Computed values

crystal	symmetry	case	experiment	method	remark	result
HfVO4	P21/c	(001) surface, 14.6 Å film	-	DFT (r2SCAN)	-	surface ionization energy 4.84 eV
BaSbF5	No. 57	(011) slab, outermost layer F, subsurface F, F, F and SbF, from the bulk band edges	-	hybrid DFT (HSE06)	-	surface ionization energy 7.48 eV
2H-YCuO2	-	(10-10) slab, outermost layer CuO2, subsurface 2 Y, from the bulk band edges	-	hybrid DFT (HSE06)	-	surface ionization energy 5.76 eV
CdZnTeSe	No. 9	(20-1) slab, outermost layer ZnTe, subsurface CdSe, from the bulk band edges	-	r2SCAN+rVV10	-	surface ionization energy 5.61 eV
K2PdAs2	No. 63	(100) slab, outermost layer As, subsurface K2Pd, from the bulk band edges	-	hybrid DFT (HSE06)	-	surface ionization energy 3.56 eV
zircon-type TmVO4	-	(110) slab, outermost layer 2 O, subsurface TmV, from the bulk band edges	-	DFT (r2SCAN)	4f levels left out	surface ionization energy 8.29 eV
BaZnGeSe4	No. 40	(100) slab, outermost layer a half-occupied layer of Ba, subsurface Se, from the bulk band edges	-	r2SCAN+rVV10	-	surface ionization energy 4.27 eV
ScIn(PO4)2	I-4m2	(110) surface, ending in 2 O over ScP, from the bulk band edges	-	DFT (r2SCAN)	-	surface ionization energy 8.59 eV
cubic Sr2MgWO6	-	(110) slab, outermost layer 2 O, subsurface Sr2MgWO2, from the bulk band edges	-	DFT (r2SCAN)	-	surface ionization energy 6.36 eV
ZnIn2SnP4	No. 121	(001) slab, outermost layer a half-occupied layer of ZnSn, subsurface 2 P, from the bulk band edges	-	hybrid DFT (HSE06)	-	surface ionization energy 5.30 eV
HP3-SiS2	-	(101) slab, outermost layer a half-occupied layer of S, subsurface S and Si, from the bulk band edges	-	hybrid DFT (HSE06)	-	surface ionization energy 8.55 eV
PbPTe3	No. 148	(0001) slab	-	r2SCAN+rVV10	-	surface ionization energy 5.36 eV
VPtSe4	-	point defect P_Se (site 3 of 4) in a sheet, 12.5% P	-	MS2	-	ionization energy 5.07 eV
LiMo2SbO8	No. 15	(20-1) slab, outermost layer O, subsurface a half-occupied layer of Sb and 2 O, from the bulk band edges	-	hybrid DFT (HSE06)	-	surface ionization energy 7.58 eV
SrV(AsO4)2	No. 12	(001) slab, outermost layer a half-occupied layer of Sr, subsurface O, from the bulk band edges	-	r2SCAN+U	-	surface ionization energy 4.58 eV
BeCd3Te4	No. 121	(100) slab, 6.3 Å film	-	WC	-	surface ionization energy 5.07 eV
W2RuSe4	P-1	(100) surface, 13.1 Å film	-	DFT (PBEsol)	-	surface ionization energy 4.78 eV
delta-GaSe	P63mc	sheet, 1 layer	GaSe (phase not stated): surface ionisation energy 5.4 eV	r2SCAN+rVV10	-	surface ionization energy 6.08 eV
zircon-type YAsO4	No. 141	(100) slab, outermost layer O, subsurface YAsO2, from the bulk band edges	-	DFT (r2SCAN)	-	surface ionization energy 8.19 eV
K2AgTaS4	No. 70	(011) slab, outermost layer K, subsurface S, from the bulk band edges	-	hybrid DFT (HSE06)	-	surface ionization energy 4.89 eV
rock-salt MgSe	Fm-3m	(311) surface, ending in half a plane of Mg over Se, from the bulk band edges	-	DFT (r2SCAN)	-	surface ionization energy 5.14 eV
SrTiO3	No. 148	(10-11) slab, 8.9 Å film	SrTiO3 (cubic perovskite, Pm-3m): surface ionisation energy 7.5 eV ((001) face, photoelectron spectroscopy)	DFT (r2SCAN)	-	surface ionization energy 4.78 eV
SrCoF5	C2/c	(110) surface, ending in F over F and Sr, from the bulk band edges	-	r2SCAN+U	-	surface ionization energy 8.60 eV
Cu2InAlSeS3	No. 1	(10-1) slab, outermost layer Cu, subsurface Se, from the bulk band edges	-	DFT (r2SCAN)	-	surface ionization energy 5.36 eV
Ba3GeO5	No. 140	(112) slab, outermost layer a half-occupied layer of Ba, subsurface O, from the bulk band edges	-	DFT (r2SCAN)	-	surface ionization energy 2.52 eV
KPO2NH	No. 148	(0001) slab, outermost layer H (out of KH), subsurface O, N, P, K (out of KH) and O, from the bulk band edges	-	hybrid DFT (HSE06)	-	surface ionization energy 7.75 eV
K2TlCl3	Immm	(001) surface, 13.3 Å film	-	DFT (PBEsol)	-	surface ionization energy 4.86 eV
spinel Sn3N4	-	(100) slab, outermost layer a half-occupied layer of Sn, subsurface 2 N, from the bulk band edges	Sn3N4 (Fd-3m): surface ionisation energy 5.9 eV (film)	hybrid DFT (HSE06)	-	surface ionization energy 6.11 eV
SrAl2S4	No. 70	(010) slab, outermost layer a half-occupied layer of Sr, subsurface S, from the bulk band edges	-	hybrid DFT (HSE06)	-	surface ionization energy 6.65 eV
RbReO4	No. 88	(101) slab, outermost layer Rb, subsurface O, from the bulk band edges	-	DFT (r2SCAN)	-	surface ionization energy 6.84 eV
MnGeO3	C2/c	(001) surface, ending in O over O and O, from the bulk band edges	-	r2SCAN+U	-	surface ionization energy 5.86 eV
Mg6Sn2Ge	No. 71	(001) slab, outermost layer Mg2Sn, subsurface Mg2Ge, from the bulk band edges	-	hybrid DFT (HSE06)	-	surface ionization energy 4.09 eV